Computed values

Calculations on Cr2GaC MAX phase with r2SCAN yield an a-axis lattice constant of 2.854 Å, a c-axis length of 12.40 Å, a calculated density of 7.049 g/cm³, an average nearest-neighbour interatomic distance of 2.125 Å, a shortest bond length from C to its first coordination sphere of 1.960 Å and a longest C bond length in the first coordination shell of 1.960 Å. Experiment gives it a = 2.88, c = 12.61 Å and a density of 6.81 g/cm³ (theoretical density from lattice parameters).
With PBEsol, we obtain for a (111) film of Nb (about 11 Å thick) an a-axis lattice constant of 5.372 Å, an average nearest-neighbour interatomic distance of 2.756 Å and an out-of-plane distance between the outermost atoms of 8.604 Å.
Calculations on langbeinite Tl2Cd2(SO4)3 with vdW-DF3-opt2 yield an a-axis lattice constant of 10.343 Å. When it is measured, a = 10.374 Å (diffraction).
Calculations on Ni3V2O8 (space group Cmce) with optB86b-vdW yield an a-axis lattice constant of 5.863 Å, a b-axis lattice constant of 11.388 Å and a c-axis length of 8.177 Å. When it is measured, a = 5.928, b = 11.384, c = 8.241 Å (orthorhombic kagome staircase, 300 K, Cmca setting, powder XRD, on the paper's own axes).
Calculations on Ta2NbN3 (space group P-6, hexagonal) ((0001) biaxial strain, ε = -0.75%) with r2SCAN yield an a-axis lattice constant of 5.176 Å, a c-axis length of 2.926 Å, a calculated density of 12.15 g/cm³, an average nearest-neighbour interatomic distance of 2.073 Å, a shortest bond length from N to its first coordination sphere of 2.027 Å and a longest N bond length in the first coordination shell of 2.175 Å.
Calculations on NaSc2BiO6 (space group R3, rhombohedral) (P = 8 GPa) with HSE06 yield an a-axis lattice constant of 5.384 Å, a c-axis length of 14.33 Å, a calculated density of 5.788 g/cm³, an average nearest-neighbour interatomic distance of 2.053 Å, a shortest bond length from Sc to its first coordination sphere of 2.006 Å and a longest Sc bond length in the first coordination shell of 2.203 Å.
With r2SCAN, we obtain for the point defect Rb_Sr (4-fold site) in SrHfO3 (space group Cmcm, orthorhombic) (1-in-8 replacement) an a-axis lattice constant of 8.170 Å, a b-axis lattice constant of 8.259 Å, a c-axis length of 8.191 Å, a ⟨d_NN⟩ (dopant site, 4-fold coordination) of 2.889 Å and a relative change in volume per atom of 1.002 %.
With r²SCAN+D3(BJ), we obtain for the point defect P_S (site 6 of 6) in TaSn4S6Se4 (space group P3m1, trigonal) (1-in-18 replacement) an a-axis lattice constant of 3.672 Å, a c-axis length of 29.96 Å, a ⟨d_NN⟩ (dopant site, 3-fold coordination) of 2.559 Å and a relative change in volume per atom of -0.744 %.
With PBEsol, we obtain for SrScSn (space group P4/nmm, tetragonal) an a-axis lattice constant of 4.772 Å, a c-axis length of 8.030 Å, a calculated density of 4.564 g/cm³ and an average nearest-neighbour interatomic distance of 3.145 Å.
With HSE06, we obtain for fluorite-type BaBr2 (space group Fm-3m) an a-axis lattice constant of 7.723 Å, a calculated density of 4.284 g/cm³ and an average nearest-neighbour interatomic distance of 3.344 Å. Measurements on BaBr2 (C23, Pnma) find a density of 4.781 g/cm³.
Calculations on ZrTiMoCu (space group F-43m, cubic) with r2SCAN yield an a-axis lattice constant of 6.403 Å.
Calculations on the point defect Sn_In (site 2 of 3) in Ni6AuIn4Bi (space group P-6m2, hexagonal) (1-in-12 replacement) with r2SCAN yield an a-axis lattice constant of 5.206 Å, a c-axis length of 8.742 Å, a ⟨d_NN⟩ (dopant site, 6-fold coordination) of 2.585 Å and a relative change in volume per atom of 0.021 %.
Calculations on WMo3S2Te6 (space group Imm2, orthorhombic) ((010) biaxial strain, ε = +1.5%) with r²SCAN+rVV10 yield an a-axis lattice constant of 3.495 Å, a b-axis lattice constant of 28.06 Å, a c-axis length of 6.029 Å, a calculated density of 7.311 g/cm³, an average nearest-neighbour interatomic distance of 2.629 Å and a shortest bond length from Mo to its first coordination sphere of 2.444 Å.
Calculations on CsKSe5 (space group Cm, monoclinic) with PBEsol yield an a-axis lattice constant of 10.88 Å, a b-axis lattice constant of 8.572 Å and a c-axis length of 5.155 Å.
Calculations on FeCoPd4Ni10 (space group C2/m, monoclinic) (+1% [010] uniaxial strain) with PBEsol yield an a-axis lattice constant of 5.508 Å, a b-axis lattice constant of 15.14 Å, a c-axis length of 5.086 Å, a calculated density of 9.935 g/cm³, an average nearest-neighbour interatomic distance of 2.461 Å and a shortest bond length from Ni to its first coordination sphere of 2.432 Å.
With HSE06, we obtain for CsO2Cl (space group Cmcm, orthorhombic) ((100) biaxial strain, ε = -3%) an a-axis lattice constant of 6.789 Å, a b-axis lattice constant of 6.701 Å, a c-axis length of 8.228 Å, a calculated density of 3.555 g/cm³, an average nearest-neighbour interatomic distance of 1.949 Å and a shortest bond length from Cs to its first coordination sphere of 3.146 Å.
With r2SCAN, we obtain for Bi2Pd (space group Fm-3m) an a-axis lattice constant of 6.811 Å, a calculated density of 11.02 g/cm³ and an average nearest-neighbour interatomic distance of 2.949 Å. In the lab, Bi2Pd (α, C2/m) shows a density of 11.65 g/cm³ (X-ray density).
With HSE06, we obtain for the point defect Mn_Sn in alpha-PbO2-type SnO2 (space group Pbcn, orthorhombic) (12.5% Mn doping) an a-axis lattice constant of 4.669 Å, a b-axis lattice constant of 5.681 Å, a c-axis length of 5.174 Å, a ⟨d_NN⟩ (dopant site, 6-fold coordination) of 1.929 Å and a relative change in volume per atom of -3.061 %.
Calculations on HfZrNi4B4 (space group Cmmm, orthorhombic) with r2SCAN yield an a-axis lattice constant of 4.833 Å, a b-axis lattice constant of 8.723 Å, a c-axis length of 4.834 Å, a calculated density of 8.925 g/cm³, an average nearest-neighbour interatomic distance of 2.082 Å and a shortest bond length from B to its first coordination sphere of 1.769 Å.
Calculations on wolframite-type ScTaO4 (space group P2/c) (-1% uniaxial strain along [100]) with r2SCAN yield an a-axis lattice constant of 4.758 Å, a b-axis lattice constant of 5.716 Å, a c-axis length of 5.127 Å, a calculated density of 6.905 g/cm³, an average nearest-neighbour interatomic distance of 1.951 Å and a shortest bond length from Sc to its first coordination sphere of 2.074 Å.
With r2SCAN, we obtain for TiRh5 (space group Cmmm) (-1% uniaxial strain along [001]) an a-axis lattice constant of 3.817 Å, a b-axis lattice constant of 11.53 Å, a c-axis length of 3.776 Å, a calculated density of 11.24 g/cm³, an average nearest-neighbour interatomic distance of 2.679 Å and a shortest bond length from Ti to its first coordination sphere of 2.685 Å.
With PBEsol, we obtain for a (110) slab of PtZnIn (film thickness ~11 Å) an a-axis lattice constant of 4.344 Å, a b-axis lattice constant of 6.144 Å, an average nearest-neighbour interatomic distance of 2.607 Å and an out-of-plane distance between the outermost atoms of 8.970 Å.
With r2SCAN, we obtain for the point defect Sn_Ga (site 5 of 6) in Ga6N4PAs (space group P3m1, trigonal) (1-in-18 replacement) an a-axis lattice constant of 3.451 Å, a c-axis length of 17.07 Å, a ⟨d_NN⟩ (dopant site, 4-fold coordination) of 2.393 Å and a relative change in volume per atom of 1.881 %.
With r2SCAN, we obtain for Na2Rh (space group Fm-3m, cubic) (P = 2 GPa) (remark: doubtful: the run may have ended in a false, metastable or unconverged electronic or spin state) an a-axis lattice constant of 6.537 Å, a calculated density of 3.539 g/cm³, an average nearest-neighbour interatomic distance of 2.831 Å, a shortest bond length from Na to its first coordination sphere of 2.831 Å, a longest Na bond length in the first coordination shell of 2.831 Å and a change in cell volume of -15.18 %.
With HSE06+D3, we obtain for Cu3PS4 (space group Pmn21, orthorhombic) an a-axis lattice constant of 7.160 Å, a b-axis lattice constant of 6.243 Å and a c-axis length of 5.999 Å. When it is measured, a = 7.289, b = 6.334, c = 6.083 Å (single crystal, 296 K, single-crystal XRD, on the paper's own axes).
With r2SCAN, we obtain for the point defect Ag_Pt (next to 6 Zn) in La2Pt5Zn5 (space group Pmmm, orthorhombic) (1-in-10 replacement) an a-axis lattice constant of 4.306 Å, a b-axis lattice constant of 5.368 Å, a c-axis length of 9.511 Å, a ⟨d_NN⟩ (dopant site, 6-fold coordination) of 2.748 Å and a relative change in volume per atom of 0.872 %.
Calculations on GeSn6C (space group P3m1) with r2SCAN yield an a-axis lattice constant of 4.280 Å, a c-axis length of 14.45 Å, a calculated density of 5.775 g/cm³, an average nearest-neighbour interatomic distance of 2.544 Å, a shortest bond length from C to its first coordination sphere of 2.208 Å and a longest C bond length in the first coordination shell of 2.208 Å.
Calculations on Y3AgZn2 (space group P4/mmm, tetragonal) with r2SCAN yield an a-axis lattice constant of 3.577 Å, a c-axis length of 10.79 Å, a calculated density of 6.080 g/cm³ and an average nearest-neighbour interatomic distance of 3.093 Å.
Calculations on VSn2TaTe7Se (space group Pm, monoclinic) (P = 4 GPa) with r²SCAN+D3(BJ) yield an a-axis lattice constant of 7.203 Å, a b-axis lattice constant of 3.683 Å, a c-axis length of 11.84 Å, a calculated density of 7.630 g/cm³, an average nearest-neighbour interatomic distance of 2.692 Å and a shortest bond length from Ta to its first coordination sphere of 2.732 Å.
With r2SCAN, we obtain for La2AgCu3 (space group Fmmm, orthorhombic) an a-axis lattice constant of 7.758 Å, a b-axis lattice constant of 8.834 Å and a c-axis length of 15.27 Å.
Calculations on Co2Fe3 (space group C2/m, monoclinic) with r2SCAN yield an a-axis lattice constant of 11.69 Å, a b-axis lattice constant of 4.007 Å, a c-axis length of 2.461 Å, a calculated density of 8.302 g/cm³, an average nearest-neighbour interatomic distance of 2.446 Å and a β (conventional cell) of 98.05 degrees.
With B3LYP, we obtain for Cs2MgSn3Se8 (space group P212121) (remark: it relaxed far from the starting structure) an a-axis lattice constant of 8.165 Å, a b-axis lattice constant of 14.618 Å and a c-axis length of 19.337 Å. In the lab, it shows a = 7.905, b = 12.766, c = 18.474 Å (293 K, diffraction, on the paper's own axes).